Computed values

Compound  Symmetry  System  Functional  Remark  Result  measured
ZnTeO3 (zinc tellurite)  P21/c  -  r2SCAN  -  electron effective mass at 19° from the a axis 0.53 m₀; effective electron mass at 19° to the ab-plane normal 0.70 m₀; electron effective mass along the b axis 1.1 m₀  -
Zn2PtSr  R-3m  -  PET-OMat-S (machine-learned potential)  -  volume per atom 22.5 Å³/atom  -
Cu2AgPS4  I-42m  point defect Cu_Ag  r²SCAN with HSE06 band edges  -  E_ZPL (hole capture, initial charge -2) 2.12 eV; d_FC (hole capture, initial charge state -2) 0.45 eV; average phonon energy ⟨ħω⟩ for hole trapping at a defect of charge -2 31 meV; classical barrier height E_b for nonradiative h⁺ capture at q = -2 1.58 eV; photoluminescence peak energy for radiative recombination of a valence-band hole with the defect in charge state -2 1.68 eV; PL band width W(300 K) for hole capture by the -2 state 0.38 eV  -
CoZn3  I4/mmm  -  AM05  -  average DOS within approximately ±0.4 eV of the Fermi level 0.647 states/eV per atom  -
4H-Ag  P63/mmc  (0001) surface, ending in Ag over Ag  r2SCAN  -  mean surface excess energy per unit area 0.91 J m⁻²; mean surface stress (f_xx + f_yy)/2 (tension positive) 1.1 N/m  Ag (Fm-3m): mean surface energy = 1.14 J/m² (crystal-vapour)
Sn2Th2YS3  I4/mmm  -  Meep, on r²SCAN+rVV10  -  contrast for dense lines and spaces on the mask 96.3 %; mask's best-focus shift between two pitches 5.9 nm  -
ZrHfCa2O6  P21/c  600 K  r2SCAN  -  median mean free path of heat-carrying phonons 16 nm; κ-weighted median phonon speed 3.4 km s⁻¹; median lifetime of heat-carrying phonons 3.6 ps  -
TiSi3  P4/nmm  -  r2SCAN  -  E_f -0.18 eV atom⁻¹  -
NaClF  I4/mmm  -  r2SCAN  -  direction-averaged hole mass m_h (harmonic mean) 1.694 m₀  -
amorphous indium aluminum silicon oxide (In0.56Al0.39Si0.05O1.525)  -  -  r²SCAN with HSE06's shift  a learned potential made the glass  index of refraction at 633 nm 1.904  -
Zr3Co8Ni  R3m  -  r²SCAN + SOC  -  μ₀M_spin 0.75 T  -
CuNdSi  P63/mmc  -  r2SCAN  -  real part of the dielectric constant at a wavelength of 633 nm -1.9; Im(ε) at 633 nm 9.3  -
Y2CoIn  P4/mmm  -  r2SCAN  -  calculated energy band gap 0.00 eV  -
TaSe4  P4/mcc  -  r2SCAN  -  resistivity–mean free path product along the worst axis 59.8 ×10⁻¹⁶ Ω m²  -
SnZn4Pd3La2  P-4m2  -  r2SCAN  -  E_f -0.64 eV atom⁻¹  -
Ga3InSc4N8  P3m1  neutral point defect V_N (site 8 of 8), 48 atoms per supercell  DD-r²SCANH  doubtful  calculated largest spacing between adjacent energy levels near the Fermi level 1.236 eV  -
Ni2Mg5Y  Immm  -  r2SCAN  -  reflectance at a wavelength of 450 nm 69 %; reflectance at a wavelength of 550 nm 66 %; reflectance at a wavelength of 633 nm 64 %; reflectance at a wavelength of 650 nm 64 %  -
LaCsP2S6  P21/c  -  an estimate of Ce³⁺'s light (r²SCAN+U ΔSCF and a learned potential's force constants)  -  estimated Stokes shift of the Ce³⁺ emission 0.21 eV; estimated bandwidth of each component of the Ce³⁺ emission doublet at 300 K 178 meV  -
ZrSr6O8  Fm-3m  -  r2SCAN  -  electron Fröhlich coupling constant 2.50; electron polaron binding energy 159 meV; electron effective mass including polaronic renormalisation 0.95 m₀; averaged LO-phonon energy E_LO 61 meV  -
amorphous LaSiYON (21.8 at.% La, 14.2 at.% Si, 3.6 at.% Y, 48.3 at.% O and 12.1 at.% N)  -  -  HSE06  a learned potential made the glass  calculated band gap including tail states 4.303 eV  -
Rb2B12H12 (rubidium closo-dodecaborate)  Fm-3  p-type transport  r²SCAN + SOC  The holes are so heavy that they may hop rather than move in bands, which the calculation assumes  Seebeck coefficient (1e+18 cm⁻³ doping, 600 K) 961 μV/K; Seebeck coefficient (1e+19 cm⁻³ doping, 600 K) 762 μV/K; Seebeck coefficient (1e+20 cm⁻³ doping, 600 K) 564 μV/K; Seebeck coefficient (1e+21 cm⁻³ doping, 600 K) 366 μV/K  -
IrY2B10  Pbam  -  r2SCAN  -  real part of the dielectric constant at a wavelength of 633 nm 8.6; Im(ε) at 633 nm 9.2  -
Nb3LaO9  P21/m  -  HSE06  -  calculated energy band gap 4.03 eV  Nb3LaO9 (perovskite): band gap = 3.22 eV
Zn2AuLi(110)  Fm-3m  -  r2SCAN  -  workfunction 4.27 eV  -
AuPd2Mg6  P-3m1  -  r2SCAN  -  ε_2 at 0.5 eV excluding the intraband (Drude) term 43; ε_2 at 0.75 eV excluding the intraband (Drude) term 45; ε_2 at 1 eV excluding the intraband (Drude) term 28; ε_2 at 1.25 eV excluding the intraband (Drude) term 20; ε_2 at 1.5 eV excluding the intraband (Drude) term 17; ε_2 at 2 eV excluding the intraband (Drude) term 11  -
AsPO4  P21/m  -  r²SCAN+rVV10  -  distance to the convex hull 23 meV/atom; cohesive energy per atom 4.89 eV atom⁻¹; crystal density 3.74 g cm⁻³  -
Zr4Si2CN  P-3m1  -2.25% equibiaxial strain in (0001)  r2SCAN  -  softest optical mode frequency at q = 0 (negative if unstable) 86.34 1/cm  -
Al2GaP3  Cc  +1% uniaxial strain parallel to [100]  DD-PBE0  -  calculated energy band gap 2.16 eV  -
Zn3CdMgTe5  R3m  -  SevenNet-0 (machine-learned potential)  -  polycrystalline shear modulus in the Voigt-Reuss-Hill approximation 13.23 GPa; Hill Young's modulus E_H 35.71 GPa; c11 58.62 GPa; c12 32.31 GPa; c13 27.19 GPa; c33 65.75 GPa  -
MnCrSe4  P2/m  -  r²SCAN + SOC  -  μ₀M_spin 0.50 T  -
MnP-type tungsten monophosphide  Pnma  -  r2SCAN  -  θ_D from elastic constants 442.5 K  Debye temperature = 472 K (single crystal, calorimetric, low-temperature specific heat)
rock-salt EuS  Fm-3m  -  BLYP  -  isotropic shear modulus 35.3 GPa; Young's modulus of a randomly oriented polycrystal 84.0 GPa; orientation-averaged Poisson's ratio 0.191; c11 110 GPa; c12 12.8 GPa; c13 12.8 GPa  C11 = 131 GPa (cubic, 77 K), C12 = 11 GPa (ultrasonic velocity)